Calculated properties

At the r²SCAN level, Cu1 Ni3 Zn2 (P4/mmm, No. 123) shows an electron occupation of the 3d subshell per nickel atom of 9.0, a centre of gravity of the occupied Ni 3d states with respect to the Fermi energy of -1.74 eV, an electron occupation of the 3d subshell per copper atom of 9.8, a centre of gravity of the occupied Cu 3d states with respect to the Fermi energy of -2.88 eV, an electron occupation of the 3d subshell per zinc atom of 10 and a centre of gravity of the occupied Zn 3d states with respect to the Fermi energy of -7.43 eV. According to HSE12s, Al3 Cu1 Sn2 Y3 (P-62m, No. 189) has a frequency of the lowest Γ-point optical mode (negative values denote imaginary frequencies) of 90.66 cm-1. At the r²SCAN+rVV10 level, the (111) surface of antifluorite Rb2Se (Fm-3m) (ending in Rb over Se) shows a specific surface energy of 0.21 J/m2. According to GGA-PBEsol, cuprous aluminum tetrabromide (CuAlBr<sub>4</sub>) (I-4, No. 82) has a formation enthalpy of -0.97 eV/atom. According to r²SCAN, Al1 K2 Na1 O3 (Cmme, No. 67) (at 600 K) has a lattice thermal conductivity (k<sub>L</sub>) of 2.0 W/m·K, an isotopically pure lattice thermal conductivity of 2.0 W/m·K, a lattice thermal conductivity including grain-boundary scattering (100 nm grains) of 1.9 W/m·K, a lattice heat diffusivity of 0.79 mm²/s, an isochoric volumetric heat capacity of 2.57 MJ/(m³ K) and a heat-capacity-weighted phonon–phonon linewidth in per cent of frequency of 6.9. At the HSE level, electron carriers in Dion–Jacobson RbNdTa<sub>2</sub>O<sub>7</sub> (P4/mmm, No. 123) shows a maximum power factor per unit relaxation time (PF/τ) at room temperature of 5.3 ×10¹⁰ W/(m K² s), a maximum power factor per unit relaxation time (PF/τ) at 600 K of 12 ×10¹⁰ W/(m K² s) and a maximum power factor per unit relaxation time (PF/τ) at 900 K of 21 ×10¹⁰ W/(m K² s). At the r²SCAN level, YCuZnAs2 (P3m1) shows a percent expansion of the a axis for 1% volume expansion of 0.32 and a percent change in lattice parameter c per 1% change in volume of 0.35. At the GGA-PBEsol level, CdInGaTe2S2 (P1) (on the lattice of ZnInGaTe2S2) shows a frequency of the lowest Γ-point optical mode (negative values denote imaginary frequencies) of 54.17 cm-1. According to HSE, Mg2GaN (R-3m) has a density of states within about 0.2 eV of the Fermi energy of 0.182 states/eV per atom and a ⟨v<sub>F</sub>⟩ of 5.796 10⁵ m/s. At the GGA-PBEsol level, Rb1 Sc1 Se2 (R-3m, No. 166) shows a static relative permittivity of 15.1. According to r²SCAN, ScAlO3 (R3m) has a magnetic moment of 0.00 μ_B/atom. At the BEEF-vdW level, Sr5Se2S2Te (Cm) shows a theoretical band gap of 2.36 eV. At the r²SCAN+rVV10 level, Ag1 Bi1 Cl6 K1 (C2, No. 5) shows an average atomic basin volume of potassium from Bader analysis of 21.9 Å3, an average atomic basin volume of silver from Bader analysis of 17.0 Å3, an average atomic basin volume of bismuth from Bader analysis of 20.6 Å3 and an average atomic basin volume of chlorine from Bader analysis of 34.1 Å3. According to r²SCAN, LaPtGa4 (Cmcm) has a free-carrier plasma energy without interband screening of 4.66 eV, a smallest principal Drude plasma energy ħω_p of 3.68 eV, a lowest plasmon energy ħω_pl of 13.79 eV, a −Re(ε)/Im(ε) at a wavelength of 633 nm of 0.27, a solar absorptance at zero transmittance of 35 % and a visible transmittance T<sub>vis</sub> at a film thickness of 10 nm of 19 %. At the HSE level, V<sub>Ti</sub><sup>0</sup> (site 2 of 2) in Hf1 O8 Si1 Ti2 (Imm2, No. 44) (48-atom cell, from the pure elements) (remark: doubtful: it includes the strain energy of another functional's geometry) shows an E<sub>f</sub> of 15.58 eV. According to r²SCAN, Cu4 Ir1 O4 (Immm, No. 71) (remark: the magnetic order is undecided) has a largest local moment of 0.28 μ_B, a magnetization of 0.10 T and a Fermi-level spin polarization magnitude of 68 %. According to r²SCAN, B2 Mg1 O6 Sr2 (C2/m, No. 12) has a distance to the convex hull of 0.0 meV atom⁻¹, a cohesive energy of 6.21 eV/atom and a crystal density of 4.23 g cm⁻³. According to PET-MAD-S 1.6 (machine-learned potential), Al1 Cu1 Mg1 S4 Zn1 (I-4, No. 82) has an incompressibility of 73 GPa. According to r²SCAN, Pt2 Sr1 Zn2 (I4/mmm, No. 139) has an interband contribution to ε<sub>2</sub> at 3 eV of 7.2 and an interband contribution to ε<sub>2</sub> at 5 eV of 5.2. In experiments on unstrained ZnSe (F-43m), the band gap is 2.58 eV (298 K, direct). According to WC, zinc-blende ZnSe (F-43m) (+2% biaxial strain in the (110) plane) has a theoretical minimum direct band gap of 0.904 eV. According to r²SCAN+U+rVV10, chromium dibromide (CrBr<sub>2</sub>) (C2/m, No. 12) (at 300 K) has a median heat-carrier speed in the most thermally conductive direction of 2.2 km s⁻¹ and a median heat-carrier lifetime in the most thermally conductive direction of 8.7 ps. At the MACE-MPA-0 (machine-learned potential) level, ordered Mn<sub>2</sub>HgSe<sub>0.5</sub>Te<sub>2.5</sub> (Cm, No. 8) shows an incompressibility of 40 GPa. According to r²SCAN, SrMgCu2Si2 (P-3m1) has an average Sr Bader charge of 1.36 e, an average Mg Bader charge of 1.63 e, an average Cu Bader charge of -0.61 e and an average Si Bader charge of -0.88 e. According to HSEsol, Ni12 Si7 Zr2 (P-3, No. 147) has a density of states within about 0.4 eV of the Fermi energy of 0.360 states/eV per atom. According to r²SCAN, Ba1 In5 Rh1 (P4/mmm, No. 123) has an average atomic basin volume of barium from Bader analysis of 25.2 Å3, an average atomic basin volume of rhodium from Bader analysis of 22.9 Å3 and an average atomic basin volume of indium from Bader analysis of 26.7 Å3. According to r²SCAN, Al1 La1 Pt1 (Pnma, No. 62) has a La RMS displacement per axis at 298 K of 0.092 Å, a Pt RMS displacement per axis at 298 K of 0.092 Å and an Al RMS displacement per axis at 298 K of 0.096 Å. According to BEEF-vdW, Al2 Ni1 Ti1 (P3m1, No. 156) has a theoretical band gap of 0.00 eV. At the r²SCAN level, Al5 Cu2 Mg1 (Immm, No. 71) shows an interband contribution to ε<sub>2</sub> at 3 eV of 13 and an interband contribution to ε<sub>2</sub> at 5 eV of 4.0. According to r²SCAN, Fe3 Nb2 Rh1 (P6<sub>3</sub>/mmc, No. 194) has a maximum spin moment within an atomic sphere of 2.71 μ_B and an energy change from the most favourable altermagnetic order to the most favourable competing order of -204 meV per magnetic atom. According to SevenNet-0 (machine-learned potential), the (100) surface of As1 Ba1 F1 Hg1 (P4/nmm, No. 129) (4.4 Å film) has a specific surface energy of 0.32 J/m2. When Er2S3 (P21/m) is measured, the volume is 22.95 Å³/atom (diffraction). At the GGA-PBEsol level, delta-erbium sesquisulfide shows a mean atomic volume of 22.3 Å³ per atom. At the HSE level, SrAlGaGe2 (I-4m2) shows a frequency of the lowest Γ-point optical mode (negative values denote imaginary frequencies) of 73.01 cm-1.